Calculated properties

strontium sulfate (Cmcm) | r²SCAN | ρ_calc 3.50 g/cm3 | ΔE vs. competing phases 9 meV per atom | atomization energy per atom 5.10 eV atom⁻¹; vs experimental value: SrSO4 (celestine, Pnma): density 3.96 g/cm³
MnCl3 (P31) | r²SCAN+rVV10 | electron DOS mass 7.38 m0 | smallest principal value of the conduction-band effective mass tensor 3.18 m0 | effective electron mass m_n* in the direction of largest mass 11.13 m0 | CB to CB+1 separation ΔE at the CBM k-point 0.47 eV | hole DOS mass 1.03 m0 | minimum eigenvalue of the hole effective-mass tensor 1.60 m0
Li4Pt3O8 (R-3m) | r²SCAN | ρ_calc 7.76 g/cm3 | ΔE vs. competing phases 40 meV per atom | atomization energy per atom 4.36 eV atom⁻¹
Sc2TiB6 (R-3m) | PBE | atomic volume 9.5 Å3/atom
NaCaBiI6 (P312) | vdW-DF-cx | ΔE_f -1.01 eV atom⁻¹
LiCu(CN)2 (P3m1) | r²SCAN | ρ_calc 2.87 g/cm3 | ΔE vs. competing phases 326 meV per atom | atomization energy per atom 5.04 eV atom⁻¹
Ta5B2P (I4/mcm) | PBE | ρ_calc 14.39 g/cm3 | ΔE vs. competing phases -37 meV per atom | atomization energy per atom 7.84 eV atom⁻¹ | density of states at the Fermi level 0.19 per eV per atom
Ra2TiO4 (P21/c), temperature: 300 | r²SCAN | κ_L along the highest-κ direction at room temperature (r2SCAN, BTE) 1.06 W/(m·K) | κ_L (avg., isotopically pure, 300 K, r2SCAN-BTE) 0.86 W/(m·K) | proportion of heat-carrying phonon scattering due to four-phonon interactions in an r2SCAN BTE calculation at room temperature 21 % | phonon mean-free-path at a normalised accumulated thermal conductivity of 0.5 at room temperature (Peierls–Boltzmann equation, r²SCAN) 10.2 nm | phononic thermal conductivity κ_ph parallel to the crystallographic a axis at room temperature from the BTE at the r2SCAN level 0.79 W/(m·K) | b-axis lattice thermal conductivity at room temperature from the Boltzmann transport equation with r2SCAN 1.06 W/(m·K)
Mg2ScTaO6 (R-3) | r²SCAN+rVV10 | atomic volume 10.9 Å3/atom
MgTcB4 (Cmmm) | r²SCAN | net spin moment 0.00 μB/atom
AgMg2InS4 (Cm) | r²SCAN | ΔE_f -1.09 eV atom⁻¹
BaSrCaWO6 (F-43m) | r²SCAN | atomic volume 14.5 Å3/atom
TaVN2 (Pmm2) | r²SCAN+SOC | atomic volume 9.7 Å3/atom
K2MgSi2N4 (C222) | HSE06 | theoretical lowest direct bandgap 4.49 eV | ρ_calc 2.60 g/cm3
KNaMn2O4 (Pmmn), double counting: following, kelvin: 600 | PBEsol+DMFT at 600 K | magnetic-ion share of the DMFT DOS at the gap edge where that share is smaller (0 if gapless or if a wide band sets the gap) 57 %
cubic BaMoO3 | PBE | ΔE_f -2.38 eV atom⁻¹; vs experimental value: formation enthalpy -1228 kJ/mol (cubic perovskite, powder, 298.15 K, oxygen bomb calorimetry)
ThPt2 (I4/mmm) | r²SCAN+rVV10 | ρ_calc 16.57 g/cm3 | atomization energy per atom 7.50 eV atom⁻¹ | density of states at the Fermi level 0.293 per eV per atom
In2GaN3 (P-3m1) | GFN1-xTB (tight binding) | lowest optical-branch frequency at the BZ center (negative for an imaginary mode) 93.96 cm^-1
ordered Mg0.25Zn0.75O (P-43m) | PBE | m_h* (harmonic average over directions) 0.613 m0
MgCrSi2O6 (C2/c) | r²SCAN+U+rVV10 | ρ_calc 3.64 g/cm3 | ΔE vs. competing phases 45 meV per atom
LiWSe2 (P-1) | r²SCAN | ΔE_f -0.75 eV atom⁻¹
monoclinic yttrium oxide | DD-RSH-CAM with spin-orbit coupling | theoretical band gap E_g 6.92 eV; vs experimental value: Y2O3 (cubic, Ia-3): band gap 5.6 eV
CdZnBe2Te4 (I-42m) | r²SCAN+rVV10 | atomic volume 26.6 Å3/atom
HfSe2I2 (C2/m) | r²SCAN, of the electrons alone | birefringence Δn 0.426 | real part of the refractive index 2.428